Calculated properties

formula	symmetry	system	measured	theory	remark	direction-averaged CLTE at 300 K [×10⁻⁶ K⁻¹]	Grüneisen coefficient at a temperature of 300 K
rock-salt RbCl	Fm-3m	pressure: 1 GPa	RbCl (Fm-3m) at ambient pressure: linear thermal expansion coefficient 36 10⁻⁶/K (300 K); RbCl (NaCl structure, Fm-3m) at ambient pressure: Grüneisen parameter 0 (thermodynamic, low temperature)	PBE	doubtful	29.79	1.491